DFT results

1. CrZn₃ (I4/mmm), FM: LDA net spin moment 0.58 μ_B/atom
2. Cu₂CrS₄ (P4̄2m): r2SCAN+rVV10 and r2SCAN (remark: signs depend on the cell's orientation) e14 coefficient 0.07 C/m2, e36 coefficient 0.14 C/m2
3. Zn₃Ga₃Sn (P6₃/mmc): r²SCAN L* 94, a* 1, colour coordinate b* 0.00, chroma (C*_ab) 1
4. YFePdSi2 (I-4m2), neutral Fe vacancy, 25-atom cell, from the pure elements: HSE06 (remark: doubtful: it includes the strain energy of another functional's geometry) energy of formation 0.20 eV
5. AlPS4 (P-42c), Mg on Al's site, in the growth that favours it most: r2SCAN+rVV10 with HSE06 band edges defect formation energy of the +1 charge state for E_F at the valence band edge 1.41 eV, defect formation energy of the 0 charge state for E_F at the valence band edge 1.43 eV, defect formation energy of the -1 charge state for E_F at the valence band edge 2.62 eV
6. Ba₄Zn₃AgPb₄ (Imm2): r²SCAN calculated E_g 0.00 eV
7. Ca₃Ga₂N₄ (C2/c), gallium interstitial: HSE06 charge-state transition level (+3/+1) referenced to the VBM 2.02 eV, charge-state transition level (+3/+1) under the CBM 1.16 eV, charge-state transition level (+1/-1) referenced to the VBM 2.35 eV, charge-state transition level (+1/-1) under the CBM 0.82 eV, charge-state transition level (-1/-2) referenced to the VBM 2.51 eV, charge-state transition level (-1/-2) under the CBM 0.67 eV
8. Sc₂Pd₈Au (C2/m): r²SCAN reflectance (λ = 450 nm) 56 %, reflectance (λ = 550 nm) 56 %, reflectance (λ = 633 nm) 58 %, reflectance (λ = 650 nm) 58 %
9. Sc3PbB (Pm-3m): r²SCAN real part of the relative permittivity at 633 nm 8.3, imaginary permittivity ε″ at 633 nm 19
10. LaAgCdAs₂ (P3m1): r²SCAN principal component of the electric field gradient at the lanthanum site 2.83 ×10²¹ V/m², EFG asymmetry (La) 0.00, magnitude of e²qQ/h at the La site 14.1 MHz, highest NQR transition frequency for La 3.03 MHz, principal component of the electric field gradient at the silver site 3.11 ×10²¹ V/m², EFG asymmetry (Ag) 0.00
11. Fr₃TiF₆ (Immm): r2SCAN+U shifted to the HSE06 gap refractive index n along [100] at λ = 589 nm 1.59, refractive index n_b at 589 nm 1.59, refractive index along the c axis at 589 nm 1.58
12. CsSmMnSe₃ (Cmcm): r2SCAN+rVV10 bulk modulus B_0 27 GPa
13. Eu₄Ge₄O₁₁ (Cmm2): r²SCAN average Bader volume of Eu 16.1 Å³, average Bader volume of Ge 9.0 Å³, average Bader volume of O 11.7 Å³
14. BaBiO₂Cl (Cmcm): GW (G₀W₀@r2SCAN) calculated E_g 5.02 eV [experimental value: band gap 3.71 eV (powder, UV-vis diffuse reflectance)]
15. Nb3Ni2 (I4/mmm): r²SCAN density 8.71 g/cc, energy relative to competing phases 105 meV atom⁻¹, atomization energy per atom 5.81 eV per atom, total DOS at the Fermi energy 0.85 per eV per atom
16. Y₂Cu₂Zn₁₅ (R3̄m): r²SCAN (ρλ)_max (worst transport axis) 17.9 ×10⁻¹⁶ Ω m²
17. RbAgThTe₃ (Cmcm): r2SCAN+rVV10 CBM effective mass 0.93 m_0
18. Rb2Ni3NpS6 (Fmmm), 237Np Mössbauer spectrum: r²SCAN Np Mössbauer isomer shift with respect to NpAl₂ -3 mm/s
19. Cu₃SbS₂ (C2/m): r²SCAN average net Bader charge per Cu atom 0.40 e, average net Bader charge per Sb atom 0.41 e, average net Bader charge per S atom -0.81 e
20. Tl2CdSnSe4 (I-42m): PBE0 calculated min. direct gap 1.88 eV [experimental value: band gap 1.32 eV (300 K, optical absorption)]
21. Sr₂SnIrO₆ (P2₁/c): r²SCAN 1D u_rms(Sr) at 0 K 0.040 Å, 1D u_rms(Sn) at 0 K 0.029 Å, 1D u_rms(Ir) at 0 K 0.025 Å, 1D u_rms(O) at 0 K 0.059 Å
22. Sr₂CuO₃ (Immm), (010) biaxial strain, ε = +1%: r²SCAN (remark: without LO-TO splitting) highest optical phonon frequency at Γ 541 cm-1
23. Cu₂Al₃ (P3̄m1), rhenium-for-aluminum substitution (6-fold site), 1-in-18 replacement: r2SCAN+SOC DOS near E_F (about ±0.4 eV) 0.308 states/eV per atom
24. Sc₀.₃₇₅Y₀.₆₂₅AlO₃ (Pnma), random-alloy phase: r²SCAN mixing enthalpy 16.8 meV atom⁻¹, ΔH_mix/[x(1 − x)] 0.358 eV per shared site, density 4.96 g/cc, volume expansion relative to Vegard's rule 0.4 %
25. Sr3Ce2UN6 (C2/m): r²SCAN (ρλ)_max (worst transport axis) 99.7 ×10⁻¹⁶ Ω m², charge-current spin polarization P_j 91 %
26. chalcopyrite BeSiAs₂: HSE06 calculated E_g 1.69 eV
27. cubic Ta(100)/cubic PbTe(100): r2SCAN+rVV10 minimum interfacial distance 2.89 Å
28. Tl₂Pt₂O₇ pyrochlore: r²SCAN bulk modulus divided by modulus of rigidity 2.13, longitudinal sound velocity 5.31 km s⁻¹, shear sound velocity 2.86 km s⁻¹, Debye velocity 3.19 km s⁻¹, Debye temp. 415 K, κ_ph,min 1.2 W/m-K
29. Ag₃SbS₄ (I4̄2m), electron transport: r2SCAN with spin–orbit coupling (remark: The undoped crystal's own electrons and holes change the coefficient by 10 μV/K or more up to 10¹⁸ per cm³ at 600 K and up to 10¹⁹ at 900 K, and the second set's often at heavier doping and lower temperature too. Those values hang on the gap, and on giving electrons and holes the same relaxation time. r2SCAN usually makes a gap too narrow. HSE06 gives these bands a gap of 1.16 eV) Seebeck coefficient at 900 K and a carrier concentration of 1e+18 cm⁻³ -184 uV/K, Seebeck coefficient at 900 K and a carrier concentration of 1e+19 cm⁻³ -199 uV/K, Seebeck coefficient at 900 K and a carrier concentration of 1e+20 cm⁻³ -108 uV/K
30. Ni₃CuZn₂ (P4/mmm): r²SCAN density of states at the Fermi level 0.38 per eV per atom
31. Ag₄In₃Sn₂ (C2/m): r²SCAN interband contribution to ε_2 at 0.5 eV 107, interband contribution to ε_2 at 0.75 eV 79, interband contribution to ε_2 at 1 eV 57, interband contribution to ε_2 at 1.25 eV 35, interband contribution to ε_2 at 1.5 eV 27, interband contribution to ε_2 at 2 eV 18
32. Ba₂SmReO₆ (Fm3̄m): r²SCAN non-4f contribution to the total magnetic moment 0.00 μB per formula unit